Calculated properties

According to HSE06 + spin-orbit coupling, AlGeP (P3m1) has a Seebeck coefficient α at 900 K without doping of -109 μV/K.
At the HSE06 level, SrAgSbTe$_{3}$ (P2$_{1}$/m, monoclinic) shows a computed smallest valence-to-conduction band separation at the same k-point of 1.23 eV, a computed fundamental gap including spin–orbit effects of 0.90 eV and a computed smallest direct gap including spin–orbit coupling (SOC) of 1.00 eV.
Measurements on MnF2 (P42/mnm) find an ordered moment of 5.12 μB (for Mn, neutron powder diffraction). According to r2SCAN+U, manganese(II) fluoride (MnF$_{2}$) (Pnma, orthorhombic) has a site magnetic moment (max.) of 4.28 μ_B, a spontaneous magnetization of 0.00 T and an energy by which FM order is favored over the best competing order of -12 meV per magnetic atom.
At the PET-OMat-S (machine-learned potential) level, Zr2Ta3NbN2 (P4mm) shows a volume of 15.5 Å³/atom.
According to r2SCAN, RaZrN$_{2}$ (P4/nmm, tetragonal) has a m* of holes parallel to the (001) plane of 0.64 m0 and a hole effective mass along c of 1.8 m0.
According to r2SCAN with HSE06 band edges, Ge vacancy in kesterite Ag2ZnGeS4 (I-4) (in the growth that favours it most) (remark: further charges may be stable) has a formation energy ΔE$_{f}$ with the Fermi level at the center of the bandgap of 2.46 eV.
At the r2SCAN shifted to the HSE06 gap level, TlCrRuO$_{6}$ (P312, trigonal) shows a computed absorption onset relative to the band gap of 0.22 eV, an energy at which direct absorption first reaches 10 per micrometre of 2.03 eV, a coefficient of direct absorption for 589 nm light of 25 per μm and a maximum theoretical PV efficiency for a 0.5-micrometer-thick absorber (direct absorption only) of 20.3 %.
According to r2SCAN+rVV10, cubic YSe(100) on cubic Ir$_{3}$Ge$_{7}$(100) has an interface separation energy of 1.95 J m⁻², a minimum atom–atom distance between film and substrate of 2.54 Å and a contact potential difference of -1.45 eV.
According to r2SCAN, CaAuScSe3 (P21/m) has a mean Bader effective charge Q$_{B}$ of Ca of 1.51 e, a mean Bader effective charge Q$_{B}$ of Au of -0.20 e, a mean Bader effective charge Q$_{B}$ of Sc of 1.80 e and a mean Bader effective charge Q$_{B}$ of Se of -1.04 e.
According to PET-OMat-S (machine-learned potential), magnesium boron nitride (Mg$_{3}$BN$_{3}$) (P6$_{3}$/mmc, hexagonal) (under uniaxial strain of -1.5% in the [1$\bar{1}$00] direction) has a total energy per atom referenced to zero strain of 0.920 meV per atom and a uniaxial stress (tension positive) of -1.496 GPa.
At the r2SCAN level, Ba$_{2}$IrO$_{5}$ (Pnma, orthorhombic) shows a first moment of the normalized barium partial phonon density of states of 99 cm-1, a first moment of the normalized iridium partial phonon density of states of 194 cm-1 and a first moment of the normalized oxygen partial phonon density of states of 392 cm-1.
At the r2SCAN level, a TiAl$_{4}$(231) slab (I4/m, tetragonal) shows an electron work function of 4.05 eV.
According to HSE06, K$_{3}$Na$_{3}$Sc$_{2}$In$_{4}$O$_{12}$ (C2/m, monoclinic) has a computed smallest valence-to-conduction band separation at the same k-point of 4.25 eV.
According to r2SCAN, a Cr3Si-type V$_{3}$Ge(310) slab has a surface energy of 2.36 J m⁻².
According to r2SCAN+U, AlVO$_{3}$ (Pnma, orthorhombic) has a local magnetic moment on V of 1.59 μ_B.
According to r2SCAN+rVV10, CaYAuTe3 (P21/m) has a calcium electric field gradient (V$_{zz}$) of -1.21 ×10²¹ V/m², a Ca quadrupolar asymmetry parameter η$_{Q}$ of 0.63, an unsigned quadrupole coupling constant (QCC) of Ca of 1.19 MHz, a highest ν$_{NQR}$(Ca) of 0.245 MHz, an yttrium electric field gradient (V$_{zz}$) of 1.51 ×10²¹ V/m² and an Y quadrupolar asymmetry parameter η$_{Q}$ of 0.90.
At the rev-vdW-DF2 level, PtNb$_{2}$S$_{6}$ (C2/m, monoclinic) ((001) in-plane biaxial strain of -1.2%) shows a volume of 18.8 Å³/atom.
At the a dielectric-dependent hybrid + spin-orbit coupling level, the interface of Ba$_{x}$Pb$_{1-x}$HfO$_{3}$ (x = 0.5) with PbSnO$_{3}$, (001) orientation, at the in-plane lattice constant of PbSnO$_{3}$ (remark: this method failed a lab check: barrier for electrons) shows a conduction-band edge of PbSnO$_{3}$ above that of Ba$_{0.5}$Pb$_{0.5}$HfO$_{3}$ of -0.926 eV.
According to SCAN, ScGaN$_{2}$ (P4mm, tetragonal) (remark: doubtful: it includes the strain energy of another functional's geometry) has a ΔH$_{f}$ of -1.14 eV/atom.
According to BLYP, KAg2SbS3 (P-1) has a computed VBM–CBM gap of 1.67 eV.
At the r2SCAN+rVV10 level, TaMnFeSn (F$\bar{4}$3m, cubic) shows a volume of 14.0 Å³/atom.
According to HISS, GePb2C2Sn (I-4m2) (remark: without LO-TO splitting) has a highest optical phonon frequency at Γ of 622 cm-1.
According to r2SCAN, harmonic, Zr$_{2}$SnGe$_{3}$ (Pmma, orthorhombic) has a r2SCAN wavenumber of the lowest Γ-point optical phonon (negative when imaginary) of 47 cm-1, a highest zone-centre mode frequency from r²SCAN, neglecting LO–TO splitting of 233 cm-1, a r2SCAN frequency of the softest cell-doubling mode (imaginary shown as negative) of 28 cm-1, a phonon ω$_{min}$ (r2SCAN, negative if imaginary, else 0) of 0 cm-1, a maximum phonon wavenumber at the r2SCAN level of 234 cm-1 and a r²SCAN mean phonon frequency of 157 cm-1.
According to r2SCAN, MnIr$_{4}$Ga$_{3}$ (I4/mmm, tetragonal) has a stiffness matrix element C$_{11}$ of 386 GPa, a stiffness matrix element C$_{12}$ of 155 GPa, a stiffness matrix element C$_{13}$ of 186 GPa, a stiffness matrix element C$_{33}$ of 345 GPa, a stiffness matrix element C$_{44}$ of 115 GPa and a stiffness matrix element C$_{66}$ of 79.6 GPa.